HSE06 predicts that Al2SSe2 (space group No. 109) (under 4 GPa) has a volume of 24.4 Å3/atom. AM05 predicts that LaYO3 (space group No. 148) (under 6 GPa) has a volume of 15.1 Å3/atom. HSE06 predicts that PdAlO2 (space group No. 166) has a volume of 10.3 Å3/atom. HSE06 predicts that rocksalt CdTe (+1.6% axial strain in the [001] direction) has a volume of 28.2 Å3/atom. In the lab, unstrained CdTe (F-43m) shows a volume of 34.01 Å³/atom (diffraction). MS2 gives NiAs-type VP (NiAs-type input structure) a volume of 13.3 Å3/atom. Experimentally, it has a volume of 13.62 Å³/atom (diffraction). r2SCAN gives CaRu4P3 (space group No. 123) a volume of 15.4 Å3/atom. r2SCANh predicts that Li2CaSiO4 (space group I-42m) has a volume of 10.2 Å3/atom. In the lab, Li2CaSiO4 (I-42m) shows a volume of 10.33 Å³/atom (diffraction). r2SCAN predicts that MoIr3 (space group Pmmn) has a volume of 14.4 Å3/atom. Experiment gives MoIr3 (P63/mmc) a volume of 14.29 Å³/atom (diffraction). rev-vdW-DF2 gives RbBi(CO3)2 (space group No. 4) a volume of 14.3 Å3/atom. r2SCAN+D3(BJ) gives HfCl4 (space group No. 121) a volume of 31.4 Å3/atom. In the lab, HfCl4 (P2/c) shows a volume of 27.35 Å³/atom (diffraction). r2SCAN predicts that KSe (space group No. 194) has a volume of 34.1 Å3/atom. HSE06 predicts that LaAgS2O8 (space group No. 164) has a volume of 15.1 Å3/atom. PBEsol predicts that PbO2 (space group No. 58) (under 4.5 GPa) has a volume of 13.6 Å3/atom. Measurements on PbO2 (P42/mnm) at ambient pressure find a volume of 13.87 Å³/atom (diffraction). r2SCAN+U predicts that KCr4O8 (space group No. 87) has a volume of 10.8 Å3/atom. HSEsol+SOC predicts that Nb2NiBi (space group No. 11) (+1% (010) biaxial strain) has a volume of 17.6 Å3/atom. r2SCAN+rVV10 predicts that ReOF2 (space group No. 12) has a volume of 13.6 Å3/atom.